Hf4GaGe [I422] by r2SCAN meta-GGA → mean Bader charge (Hf) 0.79 e, mean Bader charge (Ga) -1.45 e, mean Bader charge (Ge) -1.72 e
AlSiCN [Pmn21], temperature: 300, grain: 20 by Boltzmann equation in the hybrid HSE06 → mean lattice thermal conductivity at 300 K by the Boltzmann equation in HSE06 264.04 W/(m K), lattice thermal conductivity in its worst direction at 300 K by the Boltzmann equation in HSE06 241.73 W/(m K), ratio of the best direction's lattice thermal conductivity to the worst's at 300 K by the Boltzmann equation in HSE06 1.26, mean width of the phonons, as a share of their frequency, at 300 K by the Boltzmann equation in HSE06 0.18 %, share of the lattice thermal conductivity that is tunnelling between modes at 300 K by the Boltzmann equation in HSE06 0.04 %, mean lattice thermal conductivity in HSE06 at 300 K in grains of 20 nm 28.0 W/(m K)
CsAs4O6I [P6/mmm] by r2SCAN+rVV10 → rms displacement along one axis at 298 K (Cs) 0.131 Å, rms displacement along one axis at 298 K (As) 0.097 Å, rms displacement along one axis at 298 K (O) 0.112 Å, rms displacement along one axis at 298 K (I) 0.132 Å
C16H34Cu2N8O2PtS4 [P-1] by r2SCAN+rVV10 → net magnetic moment 0.03 μB per atom
LiAg3O4 [Cmmm] by r2SCAN meta-GGA → net magnetic moment 0.00 μB per atom
MgWO4 [C2/m] by r2SCANh (remark: without LO-TO splitting) → highest zone-center phonon frequency 990 cm⁻¹ [experimental value: MgWO4 (wolframite, P2/c): highest zone-centre phonon = 916.8 cm⁻¹ (single crystal, Raman scattering)]
Sr2MnTiO6 [P4/mmm], at 300 K by r2SCAN+U → lattice thermal conductivity 7.5 W/(m K), isotopically pure lattice thermal conductivity 7.6 W/(m K), lattice thermal conductivity in 100 nm grains 6.4 W/(m K), lattice thermal diffusivity 2.6 mm²/s, isochoric heat capacity 2.87 MJ/(m³ K), heat capacity weighted anharmonic linewidth percent of frequency 3.1
half-Heusler LuNiSb [F-43m], at 300 K by r2SCAN meta-GGA → frequency below which heat is carried in 100 nm grains (50%) 80 cm-1, frequency below which heat is carried in 100 nm grains (90%) 150 cm-1
Be2SnPbAs4 [I-4] by HSE06 hybrid DFT (remark: doubtful: it includes the strain energy of another functional's geometry) → formation energy -0.18 eV per atom
TlPbHgCl5 [C2/c] by r2SCAN+rVV10 → energy above hull 87 meV/atom, cohesive energy 2.70 eV/atom, density 5.22 g/cm³, formation energy with spin-orbit coupling -1.037 eV/atom
Nb6SnTe [Pm-3] by r2SCAN meta-GGA → interband ε2 (3 eV) 22, interband ε2 (5 eV) 8.8
amorphous La75Hf25 oxide by r2SCAN+rVV10 (remark: a learned potential made the glass; this method failed its lab check; its conductivities tend to be low) → Allen-Feldman thermal conductivity at 300 K 0.748 W/(m K), thermal diffusivity at 300 K 0.342 mm²/s